Reported measurements

Task: give the experimental result for Fe2VO4 (spinel, Fd-3m, Z = 8).
Answer: cell volume V 596.7 Å³

Q: What cell volume V has been measured for Lu3Se4O12F (P63, Z = 2, 273 K, diffraction)?
A: 597.7 Å³.

Task: give the experimental result for Cu2As2O7 (C2/c, 44 atoms per cell, 293 K, diffraction).
Answer: cell volume V 545.4 Å³

Task: give the experimental result for TaS2 (P63/mmc, 6 atoms per cell).
Answer: cell volume V 114.9 Å³

Q: What cell volume V has been measured for Ag3NSeO3 (α, R3c, hexagonal axes, Z = 6)?
A: 705.2 Å³.

Task: give the experimental result for YbSO4 (hexagonal, CePO4 type, P6222, 18 atoms per cell, single crystal, second crystal, possibly slightly hydrated, X-ray diffraction).
Answer: cell volume V 273.3 Å³

Q: What cell volume V has been measured for CoRuFeSi (F-43m, 16 atoms per cell, powder X-ray diffraction)?
A: 192.1 Å³.

Task: give the experimental result for GdBi (Fm-3m, 8 atoms per cell).
Answer: cell volume V 249.5 Å³

Task: give the experimental result for Nb2CoP6O21 (P21/c, 60 atoms per cell, diffraction).
Answer: cell volume V 784.4 Å³

Q: What cell volume V has been measured for Ni3Si (L1_2, Pm-3m, Z = 1)?
A: 42.76 Å³.

Q: What cell volume V has been measured for Cs2RbPdF6 (tetragonal distorted elpasolite, I4/mmm, 20 atoms per cell)?
A: 393.2 Å³.

Task: give the experimental result for Nb3Ge (Cr3Si type, Pm-3n, Z = 2, Nb-rich limit of homogeneity range).
Answer: cell volume V 138.8 Å³

Task: give the experimental result for PrPt2 (Fd-3m, 24 atoms per cell, diffraction).
Answer: cell volume V 458.1 Å³

Q: What cell volume V has been measured for In2Ag (I4/mcm, Z = 4, diffraction)?
A: 266.1 Å³.

Q: What cell volume V has been measured for AlSb (cubic, F-43m, Z = 4)?
A: 231.7 Å³.

Task: give the experimental result for Sr5Sn3 (I4/mcm, Z = 4, diffraction).
Answer: cell volume V 1171 Å³

Task: give the experimental result for Cs2CoF6 (Fm-3m, 36 atoms per cell).
Answer: cell volume V 706.2 Å³

Q: What cell volume V has been measured for TiO2 (rutile, P42/mnm, 6 atoms per cell)?
A: 62.46 Å³.

Q: What cell volume V has been measured for Ba2CoSi2O7 (P-421m, 24 atoms per cell, 293 K, diffraction)?
A: 356.3 Å³.

Q: What cell volume V has been measured for C10H10CuIO2P2 (C2, Z = 2, 103 K, diffraction)?
A: 649.8 Å³.

Task: give the experimental result for Tb16B4Br23 (C2/m, 86 atoms per cell, diffraction).
Answer: cell volume V 2430 Å³

Task: give the experimental result for OsSi (B2, Pm-3m, Z = 1).
Answer: cell volume V 25.93 Å³

Task: give the experimental result for Mo5PB2 (tetragonal Cr5B3 type, I4/mcm, Z = 4, 300 K, powder XRD).
Answer: cell volume V 395.2 Å³

Q: What cell volume V has been measured for Zn2TiO4 (face-centered cubic, Fd-3m, Z = 8, X-ray diffraction)?
A: 605.5 Å³.